We ran PBEsol+DMFT on intermetallic NiAg3 in Pm-3m, #221 and found that its electronic heat capacity coefficient γ is 11.464 mJ/(mol K²).

When intermetallic Ti4IrCo in P4/mmm, #123 (+1.2% shear strain between [100] and [001]) is calculated with PBEsol+DMFT, the electronic heat capacity coefficient γ is 10.518 mJ/(mol K²).

We ran PBEsol+DMFT on intermetallic PdPt3Ag2Ga2 in I4mm, #107 and found that its electronic heat capacity coefficient γ is 5.136 mJ/(mol K²).

We ran PBEsol+DMFT on CoPt3 in Pm-3m (+1% uniaxial strain along [001]) and found that its electronic heat capacity coefficient γ is 75.72 mJ/(mol K²).

When V2Mo2SeTe7 in P3m1 (on the lattice of W2Mo2SeTe7) is calculated with PBEsol+DMFT, the electronic heat capacity coefficient γ is 40.94 mJ/(mol K²).

We ran PBEsol+DMFT on titanium tin telluride (TiSnTe) in P4/nmm, #129 (on the lattice of ZrSnTe) and found that its electronic heat capacity coefficient γ is 3.621 mJ/(mol K²).

When intermetallic Co5NiPt3 in P31m, #157 is calculated with PBEsol+DMFT, the electronic heat capacity coefficient γ is 208.89 mJ/(mol K²).

We ran PBEsol+DMFT on intermetallic Ti3Pt2Au in P4/mmm, #123 (on the lattice of Sc3Pt2Au) and found that its electronic heat capacity coefficient γ is 35.082 mJ/(mol K²).

When an ultrathin sheet of ZrVS2Se2 in P2/m, #10 (1 layer) is calculated with PBEsol+DMFT, the electronic heat capacity coefficient γ is 29.118 mJ/(mol K²).

When MnP-type NiSi in Pnma is calculated with PBEsol+DMFT, the electronic heat capacity coefficient γ is 1.176 mJ/(mol K²). Experiment gives NiSi (Pnma) a Sommerfeld coefficient of 1.73 mJ/(mol K²).

We ran PBEsol+DMFT on titanium zinc aluminum silicide (Ti3ZnAl3Si2) in P-62m, #189 (on the lattice of Sc3ZnAl3Si2) and found that its electronic heat capacity coefficient γ is 28.692 mJ/(mol K²).

We ran PBEsol+DMFT on intermetallic TaRhCo4 in F-43m, #216 and found that its electronic heat capacity coefficient γ is 68.46 mJ/(mol K²).